First-principles data

At the HSE06 level, Fe2MgO6Sb (P1) shows a computed smallest direct gap of 2.20 eV and a computed fundamental gap including spin–orbit effects of 1.44 eV.
At the G0W0 from r2SCAN, plus r2SCAN's shift by spin-orbit coupling level, orpiment (arsenic trisulfide) (on the r2SCAN+rVV10 structure) shows a computed smallest direct gap of 3.21 eV. Experimentally, As2S3 (phase not stated) has a smallest direct gap of 2.9 eV (single crystal, optical absorption and reflectivity).
At the HSE06 level, Ce3NpRb3S8 (R-3m) shows a computed smallest direct gap of 2.44 eV.
At the HSE06 level, IrSi3Tc (Pna21) shows a computed smallest direct gap of 0.91 eV.
At the HSE06 level, Tl3CrBr6 (P21/c) shows a computed smallest direct gap of 2.24 eV and a computed fundamental gap including spin–orbit effects of 2.10 eV.
At the r2SCAN level, GeInNbO6 (P42nm) shows a computed smallest direct gap of 2.61 eV.
According to HSE06, AlAsGaP (R3m) has a computed smallest direct gap of 2.07 eV, a computed fundamental gap including spin–orbit effects of 1.98 eV, a density ρ of 3.88 g cm⁻³ and a formation energy with respect to competing phases of 34 meV per atom.
According to HSE06, Li12N6Pu (R-3) has a computed smallest direct gap of 2.19 eV.
At the HSE06 level, BiSe3Tb (R3m) (remark: 4f levels left out) shows a computed smallest direct gap of 1.71 eV.
At the HSE06 level, Ba2CoCl6 (P21/c) shows a computed smallest direct gap of 4.31 eV.
At the HSE06 level, BrFIRb (R3m) shows a computed smallest direct gap of 3.00 eV, a computed fundamental gap including spin–orbit effects of 2.67 eV and a computed E_g^dir (with SOC) of 2.72 eV.
According to HSE06, Br6HgIn5 (C2/m) has a computed smallest direct gap of 0.66 eV and a computed fundamental gap including spin–orbit effects of 0.57 eV.
At the HSE06 level, Li5VO4F (Cc) shows a computed smallest direct gap of 3.10 eV.
At the HSE06 level, lanthanum niobate (LaNbO4) (I41/a) shows a computed smallest direct gap of 5.85 eV and a computed fundamental gap including spin–orbit effects of 5.77 eV. In the lab, LaNbO4 (monoclinic fergusonite, C2/c) shows a band gap of 4.35 eV (powder, UV-vis diffuse reflectance).
At the r2SCAN+rVV10 level, La2O5Sn (Pna21) shows a computed smallest direct gap of 4.30 eV.
According to HSE06, ErSe2Tl (R-3m) (remark: 4f levels left out) has a computed smallest direct gap of 2.54 eV, a computed fundamental gap including spin–orbit effects of 1.50 eV and a computed E_g^dir (with SOC) of 2.38 eV.
According to HSE06, manganese(III) metaphosphate (MnP3O9) (Pccn) has a computed smallest direct gap of 3.14 eV.
According to r2SCAN+U, AgI6Na2Pu (R3) has a computed smallest direct gap of 1.49 eV and a computed fundamental gap including spin–orbit effects of 1.50 eV.
At the HSE06 level, chromium(II) orthosilicate (Cr2SiO4) (Fddd) shows a computed smallest direct gap of 4.01 eV.
According to HSE06, FKO5RbSeV (P21/c) has a computed smallest direct gap of 4.89 eV and a computed fundamental gap including spin–orbit effects of 4.81 eV.
At the HSE06 level, O11Pr2Te4 (C2/c) (remark: 4f levels left out) shows a computed smallest direct gap of 4.84 eV, a computed fundamental gap including spin–orbit effects of 4.63 eV and a computed E_g^dir (with SOC) of 4.81 eV.
At the r2SCAN+rVV10 level, CrS4V (C2) shows a computed smallest direct gap of 0.54 eV.
At the HSE06 level, Rb2Ni3PdF12 (R-3m) shows a computed smallest direct gap of 1.87 eV.
At the HSE06 level, Be2CuGaS4 (I-42m) shows a computed smallest direct gap of 3.61 eV, a computed fundamental gap including spin–orbit effects of 3.39 eV, a density ρ of 3.52 g cm⁻³ and a formation energy with respect to competing phases of 32 meV per atom.
At the GW (G0W0 from r2SCAN) level, PrVO4 (I41/amd) (remark: 4f levels left out) shows a computed smallest direct gap of 5.27 eV, a quasiparticle residue at the top of the valence band of 0.75 and a Z factor at the conduction band edge of 0.77. As measured, it has a band gap of 3.06 eV (optical absorption).
According to HSE06, Li4NpO5 (I4/m) has a computed smallest direct gap of 4.14 eV and a computed fundamental gap including spin–orbit effects of 3.68 eV.
According to evGW0, antifluorite magnesium plumbide (on the r2SCAN structure) has a computed smallest direct gap of 0.74 eV.
At the LDA level, chalcopyrite lithium gallium telluride shows a computed smallest direct gap of 1.79 eV. Experiment gives it a band gap of 2.41 eV (chalcopyrite, single crystal, 298 K).
At the HSE06 level, NaC2O2 (P21/c) shows a computed smallest direct gap of 4.06 eV and a computed fundamental gap including spin–orbit effects of 4.06 eV.
At the HSE06 level, As2CsLi2Nd (P-3m1) (remark: 4f levels left out) shows a computed smallest direct gap of 1.38 eV and a computed fundamental gap including spin–orbit effects of 1.12 eV.
According to HSE06, Br4HfI2Tl2 (C2/m) has a computed smallest direct gap of 3.58 eV, a computed fundamental gap including spin–orbit effects of 3.34 eV and a computed E_g^dir (with SOC) of 3.43 eV.
According to r2SCAN+rVV10, Cd2O(OH)2 (P-3m1) has a computed smallest direct gap of 1.25 eV.